Task: estimate the LDA result for demicheleite-(Br) (BiSBr) ((010)-plane biaxial strain: +1.2%) (remark: doubtful).
Answer: hole eff. mass (directional harmonic avg.) 0.982 m_0

Task: estimate the r2SCAN+rVV10 with HSE06 band edges result for Ba<sub>3</sub>SiO<sub>5</sub>(112) on top of Xe(110).
Answer: valence band offset E<sub>v</sub>(Ba<sub>3</sub>SiO<sub>5</sub>) − E<sub>v</sub>(Xe) 4.31 eV and conduction band offset E<sub>c</sub>(Ba<sub>3</sub>SiO<sub>5</sub>) − E<sub>c</sub>(Xe) 2.28 eV

Q: What does r2SCAN give for orthorhombic IrPS (#29)?
A: The elastic tensor component C<sub>44</sub> is 110 GPa, the elastic tensor component C<sub>55</sub> is 110 GPa and the elastic tensor component C<sub>66</sub> is 111 GPa.

Q: What does r2SCAN give for tetragonal InAu<sub>2</sub>Sc (#123)?
A: The DOS(E<sub>F</sub>) is 0.38 per eV per atom.

Task: estimate the r2SCAN result for a cubic Hg<sub>2</sub>SiOF<sub>6</sub>(100) slab (#227).
Answer: specific surface energy 0.53 J m⁻²

Q: What does r2SCAN+rVV10 give for Os(0001) on Li3PO4(110) (lithiophosphate structure) (remark: this method failed a lab check: a work of adhesion's change between two substrates)?
A: The ideal work of separation (W<sub>sep</sub>) is 0.72 J m⁻², the work of adhesion (lesser of the work of separation and twice the metal surface energy) is 0.72 J m⁻² and the wetting angle is 143 deg.

Q: What does PBEsol give for ScHf2N (Cmmm)?
A: The volume per atom is 17.3 Å^3/atom.

Task: estimate the r2SCAN result for Y substituting for Hf neighboring La substituting for Hf in ordered Hf<sub>0.5</sub>Zr<sub>0.5</sub>O<sub>2</sub> (#7) (ordered alloy phase).
Answer: metastable acceptor level (1−/0) above E<sub>v</sub> 0.40 eV and metastable double acceptor level (2−/1−) above E<sub>v</sub> 0.32 eV

Task: estimate the HSE06 result for a Mo vacancy defect neighboring F substituting for S in molybdenite (MoS<sub>2</sub>) (#194).
Answer: net magnetic moment of the defect with charge 0 1 Bohr magnetons and net magnetic moment of the defect with charge -2 1 Bohr magnetons

Q: What does r2SCAN+rVV10 with HSE06 band edges give for AgAlTe<sub>2</sub>(110) on top of GaSb(110) (remark: not checked against measurements)?
A: The valence band offset E<sub>v</sub>(AgAlTe<sub>2</sub>) − E<sub>v</sub>(GaSb) is -0.86 eV and the conduction band offset E<sub>c</sub>(AgAlTe<sub>2</sub>) − E<sub>c</sub>(GaSb) is 0.48 eV.

Q: What does r2SCAN+DMFT at 600 K with a fixed double counting, paramagnetic give for tetragonal Co<sub>2</sub>LaGe<sub>2</sub> (#139)?
A: The band gap of the paramagnetic state from DMFT is 0.0 eV, the maximum DMFT instantaneous local moment √⟨m_z²⟩ is 1.44 Bohr magnetons and the max. long-lived local moment m<sub>z</sub> (DMFT, PM phase) is 0.37 Bohr magnetons.

Q: What does r2SCAN+rVV10 shifted to the HSE06 gap give for Tl4Ce3NpS8 (R-3m)?
A: The long-wavelength limit of the optical refractive index n<sub>∞</sub> is 2.44, the high-frequency relative permittivity is 5.97, the optical constant n at 589 nm is 2.59, the birefringence in the long-wavelength limit is 0.043, the birefringence value (Δn) at λ = 589 nm is 0.080 and the threshold energy for direct absorption of 1 per micrometer is 2.44 eV.

Q: What does r2SCAN give for monoclinic Ga<sub>2</sub>Cu<sub>4</sub>Ca<sub>3</sub> (#12)?
A: The elastic tensor component C<sub>46</sub> is 11.8 GPa.

Experiment gives NiMnLa2O6 (P21/c) a saturation moment per atom of 0.439 μB (polycrystal, 5 K, magnetization up to 5 T).
Q: What does PBEsol give for rhombohedral double perovskite NiMnLa<sub>2</sub>O<sub>6</sub>?
A: The magnetic moment per atom is 0.50 μB per atom.

Q: What does r2SCAN give for Y3MnAu5 (R-3) (remark: without LO-TO splitting)?
A: The highest Γ-point phonon frequency is 193 cm⁻¹.

Q: What does r2SCAN+rVV10 give for PbMgIn2Br6 (R3)?
A: The electron DOS effective mass is 1.5 m_0, the conduction-band effective DOS at 300 K is 4.4e+19 cm^-3, the energy difference between the first and second conduction bands is 0.49 eV, the effective mass of holes is 2.3 m_0, the density of states effective mass of holes is 2.9 m_0 and the effective density of states in the valence band at 300 K is 1.2e+20 cm^-3.

Task: estimate the HISS result for rhombohedral Ga<sub>6</sub>InN<sub>7</sub> (#146).
Answer: average electron effective mass 0.21 m_0

Task: estimate the r2SCAN + spin-orbit coupling result for holes in KYHP3O10 (P-1) (remark: The holes are so heavy that they may hop rather than move in bands, which the calculation assumes).
Answer: Seebeck coefficient (1e+18 cm⁻³ doping, 900 K) 772 μV K⁻¹, Seebeck coefficient (1e+19 cm⁻³ doping, 900 K) 574 μV K⁻¹, Seebeck coefficient (1e+20 cm⁻³ doping, 900 K) 375 μV K⁻¹ and Seebeck coefficient (1e+21 cm⁻³ doping, 900 K) 176 μV K⁻¹

Task: estimate the r2SCAN shifted to the HSE06 gap result for BeCdGe2P4 (I-4).
Answer: n<sub>⊥c</sub> (λ = 589 nm) 3.57 and c-axis refractive index at 589 nm 3.65

Q: What does HSE06 give for the (110) surface of Ir4Zn5 (I4/mmm) (22.5 Å film)?
A: The WF is 5.07 eV.

Q: What does HSE06 give for orthorhombic Cu<sub>2</sub>SiSe<sub>3</sub> (#44)?
A: The calculated minimum direct band gap is 0.57 eV and the calculated band gap in the presence of spin-orbit coupling is 0.50 eV.

Task: estimate the r2SCAN result for K2TiO2S (C2/c).
Answer: S 3p orbital occupancy per atom 5.0 and occupied S 3p band center relative to the valence band maximum -0.99 eV

Task: estimate the r2SCAN result for tetragonal In<sub>5</sub>Ti<sub>2</sub> (#127).
Answer: incompressibility 80 GPa

Task: estimate the r2SCAN result for a triclinic RhCu<sub>8</sub>Ag<sub>16</sub>P<sub>7</sub>Se<sub>32</sub>(010) slab (#1).
Answer: specific surface energy 0.25 J m⁻²

Task: estimate the PET-MAD-S 1.6 (machine-learned potential) result for trigonal VAl<sub>3</sub>C<sub>2</sub>P<sub>2</sub> (#164).
Answer: Voigt–Reuss–Hill shear modulus 68.59 GPa, modulus of elasticity (Hill average) 180.8 GPa, second-order elastic constant C<sub>11</sub> 289.0 GPa, second-order elastic constant C<sub>12</sub> 100.4 GPa, second-order elastic constant C<sub>13</sub> 89.82 GPa and second-order elastic constant C<sub>33</sub> 353.4 GPa

Task: estimate the r2SCAN result for MnPtPaO6 (No. 15) (for T = 300 K).
Answer: a-axis lattice thermal conductivity of a single 100 nm grain 4.7 W/m-K, intragranular κ<sub>lat</sub> along the b axis (grain size 100 nm) 3.3 W/m-K and lattice thermal conductivity κ<sub>L</sub> of an individual 100 nm crystallite along the c axis 3.5 W/m-K

Q: What does r2SCAN give for orthorhombic RhFeLa<sub>2</sub>Ge<sub>4</sub> (#38) (+1.5% (010) biaxial strain, out-of-plane dimension fixed)?
A: The total energy per atom referenced to zero strain is 5.821 meV atom⁻¹ and the mean in-plane stress σ<sub>∥</sub> (positive = tensile) is 3.236 GPa.

Q: What does r2SCAN give for ScO (Pmmn)?
A: The interband ε<sub>2</sub> at 3 eV is 2.4 and the interband ε<sub>2</sub> at 5 eV is 3.0.

Q: What does r2SCAN+rVV10 give for an Ag(111)/CaI<sub>2</sub>(0001) stack?
A: The shortest film–substrate distance is 3.23 Å and the interface dipole potential is 0.862 eV.

Task: estimate the r2SCAN result for a trigonal V<sub>5</sub>Ba<sub>5</sub>O<sub>14</sub>(01-11) slab (#164) (outermost layer Ba, subsurface Ba and O, from the bulk band edges).
Answer: conduction band minimum below the vacuum level 1.79 eV

Task: estimate the MACE-MPA-0 (machine-learned potential) result for trigonal CuBaSO<sub>6</sub> (#149).
Answer: second-order elastic constant C<sub>44</sub> 26.06 GPa, Poisson's ratio ν<sub>H</sub> in the Hill approximation 0.327, polycrystalline longitudinal elastic wave velocity v<sub>l</sub> 5.400 km/s, transverse elastic wave velocity in the polycrystal 2.741 km/s and Debye temperature from elastic constants 383.5 K

Task: estimate the r2SCAN result for ScHf3N4 (Pm-3m).
Answer: average interband contribution to Im(ε) in the 800–2500 nm range 3.8